First-principles data

zinc blende ZnS (F-43m, cubic), under an applied pressure of 2.5 GPa by PET-OMAD-S (machine-learned potential) (remark: without LO-TO splitting) -> highest Γ-point phonon frequency 294 cm-1 [lab value: ZnS (F-43m) at ambient pressure: highest zone-centre phonon 278 cm⁻¹ (at 16 K, by Raman scattering)]
orthorhombic VMnP$_2$ (Pmc2$_1$, orthorhombic) by r2SCAN (remark: the magnetic order is undecided) -> maximum local magnetic moment 2.80 Bohr magnetons, saturation magnetization 0.40 T, abs(P(E$_F$)) 24 %, energetic preference for ferromagnetism over the lowest-lying alternative ordering 0.7 meV per magnetic atom
tetragonal Ba$_2$La$_3$P$_3$H$_4$ (I4/mmm, tetragonal) by r2SCAN -> calculated Kane energy E$_P$ of the lowest direct interband transition 0.44 eV
monoclinic Sr$_2$NiTaO$_6$ (C2/m, monoclinic) by r2SCAN -> atomic volume 12.9 Å³/atom
famatinite-type InGa$_3$P$_4$ by DD-RSH-CAM with spin-orbit coupling -> calculated bandgap energy 2.28 eV
B2 NdCd by PBEsol (remark: 4f moments left out) -> total magnetic moment per atom 0.00 μ_B/atom
rhombohedral InAlP$_2$ (R-3m, rhombohedral), using the InGaP$_2$ cell parameters by PBEsol -> ρλ figure of merit for basal-plane transport 13.40 10⁻¹⁶ Ω m², ρλ product along [001] 9.604 10⁻¹⁶ Ω m²
rhombohedral NaSrZn$_2$H$_2$ (R3m, rhombohedral) by r2SCAN -> D$_{calc}$ 3.64 g/cm3, signed distance to the hull of all other phases (positive above) 143 meV per atom, E$_{coh}$ 1.99 eV atom⁻¹, density of states at the Fermi level 0.24 per eV per atom
tetragonal Na$_2$BaNbO$_4$F (I4/mcm, tetragonal) by the learned potential PET-MAD, at its own relaxed structure and not DFT's -> equilibrium volume predicted by a machine-learned interatomic potential 15.59 Å³/atom, E$_{form}$ (relaxed and evaluated with an ML potential) -2.840 eV atom⁻¹, MLIP E$_{hull}$ (MLIP-relaxed structure) 85 meV per atom
tetragonal LiCuO (I4/mmm, tetragonal) by r2SCAN -> optical dielectric constant calculated with r2SCAN 5.47
rock salt SrS by optB86b-vdW -> E$_f$ -2.31 eV atom⁻¹ [lab value: formation enthalpy -113.1 kcal/mol, or -2.452 eV/atom (298 K)]
D022 TaNi$_3$ (I4/mmm, tetragonal) by PBEsol -> electronic density of states near the Fermi level (within about 0.2 eV) 0.374 states/eV per atom, avg. Fermi velocity v$_F$ 4.372 10⁵ m/s, VRH shear modulus G 104.8 GPa, Young's modulus E in the Hill approximation 275.5 GPa, elastic constant C$_{11}$ 335.1 GPa, elastic constant C$_{12}$ 220.0 GPa